We ran HSE06 on Sr$_{2}$CoRuO$_{6}$ [C2/m] and found that its calculated minimum direct band gap is 2.17 eV.
When C$_{13}$H$_{10}$FNO [P2$_{1}$] is calculated with r²SCAN+rVV10, the calculated minimum direct band gap is 3.05 eV.
When K$_{3}$BaPu$_{2}$O$_{9}$ [Cm] is calculated with HSE06, the calculated minimum direct band gap is 2.58 eV.
We ran HSE06 on YbHAt [P4/nmm] and found that its calculated minimum direct band gap is 2.37 eV, its calculated E$_{g}$ (with SOC) is 1.63 eV and its calculated lowest direct bandgap including spin-orbit interaction is 1.75 eV.
We ran HSE06 on CsSi$_{3}$As$_{3}$ [Pmn2$_{1}$] and found that its calculated minimum direct band gap is 1.30 eV.
When Ag3InGeO5 [P-1] is calculated with r2SCAN, the calculated minimum direct band gap is 0.55 eV.
We ran r²SCAN+U on AgMn(PO4)2 [C2/m] and found that its calculated minimum direct band gap is 0.45 eV.
When Al$_{2}$GeSe [I-42d] is calculated with HSE06, the calculated minimum direct band gap is 2.01 eV, the calculated density is 3.59 g/cm3 and the energy relative to competing phases is 13 meV per atom.
We ran r²SCAN+U on Ba3Hf2VO9 [C2/m] and found that its calculated minimum direct band gap is 1.21 eV and its calculated E$_{g}$ (with SOC) is 1.17 eV.
We ran HSE06 on Gd$_{3}$InO$_{6}$ [R-3] and found that its calculated minimum direct band gap is 5.25 eV.
When CsFeP$_{2}$S$_{7}$ [C2] is calculated with HSE06, the calculated minimum direct band gap is 2.18 eV.
When C$_{20}$H$_{13}$BrO$_{5}$ [P-1] is calculated with r²SCAN+rVV10, the calculated minimum direct band gap is 1.31 eV.
When CdI2-type VCl2 [P-3m1] is calculated with PBE0, the calculated minimum direct band gap is 5.15 eV.
We ran r²SCANh on BaSc$_{2}$(SO$_{3}$)$_{4}$ [P-1] and found that its calculated minimum direct band gap is 5.01 eV, its calculated density is 3.22 g/cm3 and its energy relative to competing phases is 108 meV per atom.
We ran HSE06 on Ta$_{3}$O$_{6}$N [Cm] and found that its calculated minimum direct band gap is 3.73 eV, its calculated E$_{g}$ (with SOC) is 3.34 eV and its calculated lowest direct bandgap including spin-orbit interaction is 3.71 eV.
We ran r²SCANh on CuNb$_{3}$O$_{8}$ [P2$_{1}$/c] and found that its calculated minimum direct band gap is 1.62 eV. In the lab, it shows a smallest direct gap of 1.45 eV (powder, optical absorption edge).